DFT results

With rSCAN, we obtain for K2HBr (P4/mmm) (remark: doubtful: it includes the strain energy of another functional's geometry) an energy of mixing from KBr and KH in the Fm-3m structure of 67.09 meV/atom.
With EAM (force field), we obtain for tetra-auricupride (AuCu) ((001) plane strained biaxially by +1%) an energy relative to the unstrained cell of 0.444 meV/atom and a mean in-plane stress, positive in tension of 0.458 GPa.
Calculations on NaMnB2O5 (P-1, #2) with r2SCAN+U yield a density of 3.17 g/cm³ and an energy above competing phases of 62 meV/atom.
Calculations on hcp Mg with EAM (force field) yield a lowest optical phonon at the zone centre (negative if imaginary) of 111.5 cm⁻¹.
With r2SCAN, we obtain for La3Co2Sn4Sb3 (Cmmm, #65) a density of 7.64 g/cm³, an energy above competing phases of 144 meV/atom, a cohesive energy of 4.12 eV/atom and a states at Fermi level of 0.39 per eV per atom.
With r2SCAN+U, we obtain for Y2CrVO8 (F222, #22) (remark: the magnetic order is undecided) a largest atomic moment of 0.78 μB, a magnetisation of 0.07 T and a lead of parallel spins over the best other order of 1 meV per magnetic atom.
Calculations on HfFeSb (F-43m, #216) with r2SCAN yield a calculated band gap of 0.0 eV.
Calculations on SrAlGeH (P3m1, #156) with PBEsol yield a lattice constant a of 4.231 Å, a lattice constant c of 4.843 Å, a density of 4.163 g/cm³, a mean distance to the nearest neighbour of 2.122 Å and a mean distance from Sr to its 3 nearest neighbours of 2.485 Å. When SrAlGeH (P3m1) is measured, a = 4.244 Å (powder diffraction).
Calculations on Rb2GeBr6 (Fm-3m, #225) with HSE06 yield a calculated band gap of 1.5 eV.
Calculations on GaAlP2 (Pmn21) (+1.5% biaxial strain in the (001) plane) with PBEsol (remark: doubtful) yield a static dielectric constant of 12.
With PBE+D3(BJ), we obtain for a 2D sheet of MoSSe (P6_3mc, #186) (3L) a cleavage energy of 0.6 J/m2.
With LDA, we obtain for rock-salt YS (remark: without LO-TO splitting) a highest zone-center phonon frequency of 310 cm-1.
With r2SCAN, we obtain for TiBeSi (P6_3/mmc, #194) a spin polarisation of the current, negative for the minority spin of 0.0 %.
With r2SCAN+rVV10, we obtain for MgHf2N3 (P-3m1, #164) a width of the clear window above the lowest plasmon of 0.00 eV, a width of the hyperbolic range of photon energy of 0.91 eV, a chroma C* of 21, a lightness L* of 59, a redness a* of 16 and a yellowness b* of 14.
Calculations on ScBN2 (P3m1, #156) (in the unit cell of AlBN2) with PBE yield a calculated smallest direct gap of 1.738 eV.
Calculations on YMgIr4 (F-43m) with r2SCAN yield a net magnetic moment of 0.0 μB/atom.
With optB86b-vdW, we obtain for beta-CuI (P-3m1, #164) a volume of 26 Å³/atom. As measured, CuI (F-43m) has a volume of 29.08 Å³/atom (diffraction).
Calculations on Hf2TiGeO8 (I-4) with r2SCAN+rVV10 yield a formation energy of -3.3 eV/atom.
Calculations on MoZr3N4 (P-6m2, #187) with PBEsol yield a formation energy of -1.4 eV/atom.
With isotropic Eliashberg theory in r2SCAN, we obtain for ZrTiTc2 (Fm-3m, #225) a superconducting temperature by isotropic Eliashberg theory of 0.9 K.
Calculations on BeCrO4 (I-4, #82) with r2SCAN yield a density of 2.34 g/cm³.
Calculations on ScTi3N4 (I4/mmm, #139) with isotropic Eliashberg theory in PBEsol yield a superconducting temperature by isotropic Eliashberg theory of 4.3 K.
With PET-OMat-S (machine-learned potential), we obtain for NaN3 (R-3m, #166) (relaxed from R3m) a volume of 15 Å³/atom.
Calculations on VReSi4 (F222, #22) with r2SCAN yield a formation energy of -0.4 eV/atom.
With r2SCAN+U, we obtain for FeNbO4 (C2/m, #12) a shear modulus of 61 GPa and a Young's modulus of 165 GPa.
Calculations on Li2CoIn (I-4m2, #119) with r2SCAN yield a highest vibration at Γ, without the longitudinal shift of 404 cm⁻¹, a lowest optical vibration of 151 cm⁻¹ and a root-mean-square frequency of the vibrations of 257 cm⁻¹.
With HSE06, we obtain for alpha-As2Se3 a calculated least direct gap of 2.24 eV. Experimentally, As2Se3 (phase not stated) has a smallest direct gap of 2.0 eV (single crystal, 300 K, optical absorption).
Calculations on Tl2Bi2TeSe3 (R3m) with r2SCAN yield a calculated band gap of 0.5 eV.
Calculations on InGaBP3 (Imm2, #44) with PBEsol yield a formation energy of -0.1 eV/atom.
With Boltzmann equation in r2SCAN, we obtain for LiCaGaF6 (P-31c) a mean lattice thermal conductivity in r2SCAN at 300 K of 3.97 W/(m K).
With r2SCAN+rVV10, we obtain for K4SCl2 (R-3m, #166) a volume of 36 Å³/atom.
Calculations on Ga (Cmce, #64) ([100] axis strained uniaxially by +0.5%) with revPBE+D3(BJ) yield a density of states within about 0.2 eV of the Fermi level of 0.212 states/eV per atom, a mean Fermi velocity of 7.990 10⁵ m/s, an energy relative to the unstrained cell of 0.042 meV/atom and a uniaxial stress, positive in tension of 0.187 GPa.